Simulation summary

P3N3Br8Cl2 [Cm] was studied in r²SCAN+D4, where its V/N equals 30 Å3/atom.

Within EAM (force field), CsCl-type TaW (1/1 SL) is found to have a V/N of 17 Å3/atom.

LiZnP [F-43m] (-1% uniaxial strain along [001]) was studied in DFT (PBEsol), where its V/N equals 15 Å3/atom. Experiment gives unstrained LiZnP (F-43m) a volume of 16.08 Å³/atom (diffraction).

Within DFT (PBE), B2 RhIn is found to have a V/N of 17 Å3/atom. In the lab, it shows a volume of 16.32 Å³/atom (diffraction).

Within DFT (r2SCAN), LiSrNpN3 [Cmcm] is found to have a V/N of 14 Å3/atom.

cubic SrCl2 was studied in PBE+D3(BJ), where its V/N equals 28 Å3/atom. In the lab, it shows a volume of 28.23 Å³/atom (diffraction).

Ag [Fm-3m] was studied in SCC-DFTB (tight binding), where its V/N equals 19 Å3/atom. In the lab, it shows a volume of 16.87 Å³/atom (diffraction).

La2(CN2)NBr [Cmmm] was studied in DFT (r2SCAN), where its V/N equals 19 Å3/atom.

AgOCN [P21/m] was studied in optB86b-vdW, where its V/N equals 15 Å3/atom. As measured, it has a volume of 14.89 Å³/atom (diffraction).

Within DFT (r2SCAN), LiGa(TeO3)2 [P21/c] is found to have a V/N of 12 Å3/atom.

Within EAM (force field), B2 MoW [Pm-3m] is found to have a V/N of 16 Å3/atom.

Li2CrSiN4 [I-4] was studied in DFT (r2SCAN), where its V/N equals 10 Å3/atom.

Within DFT (PBE), Ti2WOs3Si3 [Ima2] is found to have a V/N of 14 Å3/atom.

RbBiSe2 [R-3m] was studied in DFT (PBE), where its V/N equals 33 Å3/atom.

YbNi4Au [F-43m] was studied in DFT (r2SCAN), where its V/N equals 14 Å3/atom.

Within vdW-DF-cx, AuTeI [P21/c] is found to have a V/N of 32 Å3/atom. In the lab, it shows a volume of 32.36 Å³/atom (diffraction).

Within DFT (r2SCAN), InGaPSb [P4mm] is found to have a V/N of 25 Å3/atom.

Within DFT (r2SCAN), BeB2 [Fmm2] is found to have a V/N of 8 Å3/atom.

ZnO [F-43m] (-1.2% equibiaxial strain in (001)) was studied in PET-OMat-S+D3(BJ) (machine-learned potential), where its V/N equals 12 Å3/atom. Measurements on unstrained ZnO (P63mc) find a volume of 11.90 Å³/atom (293 K, diffraction).

MgIr4Al3 [P4/mmm] was studied in DFT (r2SCAN), where its V/N equals 14 Å3/atom.

CaPd3Tl2 [P6mm] was studied in DFT (r2SCAN), where its V/N equals 21 Å3/atom.

Within GFN1-xTB (tight binding), cubic GaP (-2% equibiaxial strain in (111)) is found to have a V/N of 22 Å3/atom. As measured, unstrained GaP (F-43m) has a volume of 20.24 Å³/atom (diffraction).

Rh3Zn2Ge [P4/nmm] was studied in DFT (r2SCAN), where its V/N equals 13 Å3/atom.

Nb2CGa MAX phase [P63/mmc] was studied in DFT (PBEsol), where its V/N equals 14 Å3/atom.

Within r²SCAN+rVV10, TbGaSb2 [C2221] is found to have a V/N of 25 Å3/atom.

Cr3F7 [Cmcm] was studied in r²SCAN+U, where its V/N equals 15 Å3/atom.

Ce3Ni2Ge2N3 [I4/mmm] was studied in DFT (r2SCAN), where its V/N equals 16 Å3/atom.

Within DFT (r2SCAN), Tc2MnSi [Fm-3m] is found to have a V/N of 13 Å3/atom.

cubic Laves phase HfMo2 was studied in PET-OMAD-S (machine-learned potential), where its V/N equals 18 Å3/atom. As measured, it has a volume of 18.13 Å³/atom (diffraction).

NaAl4As3Te2 [Amm2] was studied in HSEsol, where its V/N equals 26 Å3/atom.

Within DFT (PBEsol), Ti2AlC MAX phase [P63/mmc] is found to have a V/N of 14 Å3/atom.

Within DFT (r2SCAN), Sr4Sb2O [I4mm] is found to have a V/N of 31 Å3/atom.